DFT results

Q: What does PBEsol give for Ba₂Cd₂O₂SeTe (space group P3m1, #156) (remark: without LO-TO splitting)?
A: The highest phonon wavenumber at q = 0 (without LO–TO splitting) is 495 cm-1.

Q: What does PET-OMat-S (machine-learned potential) give for Pb₄SSe₃ (space group R3̄m, #166) (remark: without LO-TO splitting)?
A: The highest phonon wavenumber at q = 0 (without LO–TO splitting) is 192 cm-1.

Q: What does r2SCAN give for Sc3Pt2Al (space group Immm) (-2% biaxial strain in the (001) plane) (remark: without LO-TO splitting)?
A: The highest phonon wavenumber at q = 0 (without LO–TO splitting) is 392 cm-1.

Q: What does r2SCAN give for Si₂₉C₃₁ (space group Cm, #8) (remark: without LO-TO splitting)?
A: The highest phonon wavenumber at q = 0 (without LO–TO splitting) is 964 cm-1.

Task: estimate the HSE06 result for intermetallic Ta₅Cr₃ (space group P4/mmm, #123) (remark: without LO-TO splitting).
Answer: highest phonon wavenumber at q = 0 (without LO–TO splitting) 297 cm-1

Measurements on ZrS3 (P21/m) find a highest zone-centre phonon of 527 cm⁻¹ (monoclinic ZrS3 type, Raman spectroscopy).
Q: What does r2SCAN+rVV10 give for zirconium sulfide (ZrS₃) (space group P2₁/m, #11) (remark: without LO-TO splitting)?
A: The highest phonon wavenumber at q = 0 (without LO–TO splitting) is 537 cm-1.

Experimentally, CsCl (Pm-3m) has a highest zone-centre phonon of 101 cm⁻¹ (film, far-infrared transmission).
Q: What does HSE06+D3 give for α-CsCl (space group Pm3̄m, #221) (remark: without LO-TO splitting)?
A: The highest phonon wavenumber at q = 0 (without LO–TO splitting) is 102 cm-1.

Q: What does r2SCAN+U give for NiSb₂O₄ (space group P4₂/mbc, #135) (remark: without LO-TO splitting)?
A: The highest phonon wavenumber at q = 0 (without LO–TO splitting) is 740 cm-1.

Task: estimate the r2SCAN result for holmium zirconium sulfide (Ho₂ZrS₅) (space group Pnma, #62) (remark: without LO-TO splitting).
Answer: highest phonon wavenumber at q = 0 (without LO–TO splitting) 366 cm-1

Task: estimate the r2SCAN+U result for KMnPO₄ (space group P1̄, #2) (remark: without LO-TO splitting).
Answer: highest phonon wavenumber at q = 0 (without LO–TO splitting) 1096 cm-1

Q: What does r2SCAN+U give for GeV₃O₉ (space group Cc, #9) (remark: without LO-TO splitting)?
A: The highest phonon wavenumber at q = 0 (without LO–TO splitting) is 1019 cm-1.

Task: estimate the SevenNet-0+D3(BJ) (machine-learned potential) result for HfPtS4 (space group P-3m1) (remark: without LO-TO splitting).
Answer: highest phonon wavenumber at q = 0 (without LO–TO splitting) 344 cm-1

Task: estimate the MACE-MPA-0 (machine-learned potential) result for lithium scandium niobium oxide (LiSc₂NbO₆) (space group R3, #146) (remark: without LO-TO splitting).
Answer: highest phonon wavenumber at q = 0 (without LO–TO splitting) 705 cm-1

Task: estimate the PET-OMAD-S (machine-learned potential) result for cesium lutetium telluride (CsLuTe₂) (space group R3̄m, #166) (remark: without LO-TO splitting).
Answer: highest phonon wavenumber at q = 0 (without LO–TO splitting) 127 cm-1

Q: What does PBEsol give for InSiP (space group R3m, #160) (remark: without LO-TO splitting)?
A: The highest phonon wavenumber at q = 0 (without LO–TO splitting) is 461 cm-1.

Task: estimate the HSE06 result for intermetallic Be₄ZrTi (space group Immm, #71) (-1% equibiaxial strain in (001)) (remark: without LO-TO splitting).
Answer: highest phonon wavenumber at q = 0 (without LO–TO splitting) 629 cm-1

Task: estimate the PBEsol result for vanadium germanide (VGe₂) (space group I4/mmm, #139) (strained +5.4% in shear between [001] and [110]) (remark: without LO-TO splitting).
Answer: highest phonon wavenumber at q = 0 (without LO–TO splitting) 262 cm-1

Q: What does r2SCAN give for SrAgAsO₄ (space group Cmcm, #63) (remark: has imaginary modes; without LO-TO splitting)?
A: The highest phonon wavenumber at q = 0 (without LO–TO splitting) is 834 cm-1.

Task: estimate the MEAM (force field) result for intermetallic Mn₂Fe₂Co (space group R3m, #160) (remark: without LO-TO splitting).
Answer: highest phonon wavenumber at q = 0 (without LO–TO splitting) 268 cm-1

Q: What does MACE-MPA-0 (machine-learned potential) give for HfV2O4 (space group Imma) (remark: without LO-TO splitting)?
A: The highest phonon wavenumber at q = 0 (without LO–TO splitting) is 649 cm-1.

Q: What does HSE06 give for Mg2ScAl3O8 (space group Cm) (remark: without LO-TO splitting)?
A: The highest phonon wavenumber at q = 0 (without LO–TO splitting) is 793 cm-1.

Q: What does PBEsol give for Ti2Fe3Al (space group P4/mmm) (remark: without LO-TO splitting)?
A: The highest phonon wavenumber at q = 0 (without LO–TO splitting) is 381 cm-1.

Q: What does r2SCAN+rVV10 give for barium bismuth aluminum sulfide (Ba₂BiAlS₅) (space group Cmc2₁, #36) (remark: without LO-TO splitting)?
A: The highest phonon wavenumber at q = 0 (without LO–TO splitting) is 485 cm-1.

Task: estimate the PBEsol result for Ba₃Sc₂Cu₂O₅Te₂ (space group I4/mmm, #139) (remark: without LO-TO splitting).
Answer: highest phonon wavenumber at q = 0 (without LO–TO splitting) 720 cm-1